Computed values

With r2SCAN, we obtain for Hf4AlC2Bi [P-6m2] a V/N of 17 Å³ per atom.

With r2SCAN, we obtain for KNaLaTaO5 [P4/nmm] a V/N of 15 Å³ per atom.

Calculations on AgCuF6 [P312] with HSE06 yield a V/N of 12 Å³ per atom.

In the lab, Na2S (Fm-3m) shows a volume of 23.39 Å³/atom (diffraction). Calculations on antifluorite sodium sulfide with BLYP yield a V/N of 24 Å³ per atom.

Calculations on Ta2Nb10SnC4P7 [P-6m2] with r2SCAN yield a V/N of 15 Å³ per atom.

Calculations on In2Te2S [Imm2] with HSEsol yield a V/N of 32 Å³ per atom.

Calculations on WZn6 [Fm-3m] with optB88-vdW yield a V/N of 16 Å³ per atom.

Calculations on MgRhZn [Amm2] with HSE06 yield a V/N of 15 Å³ per atom.

With PBEsol, we obtain for La4AuAg2In [R-3m] a V/N of 27 Å³ per atom.

Calculations on aluminum phosphide [P4_2/mnm] with r2SCAN+D3(BJ) yield a V/N of 21 Å³ per atom.

As measured, CHKN2 (P212121) has a volume of 14.52 Å³/atom (diffraction). With r2SCAN+rVV10, we obtain for potassium hydrogen cyanamide [P2_12_12_1] a V/N of 14 Å³ per atom.

Calculations on La2AgAl3 [P6_3/mmc] with r2SCAN yield a V/N of 22 Å³ per atom.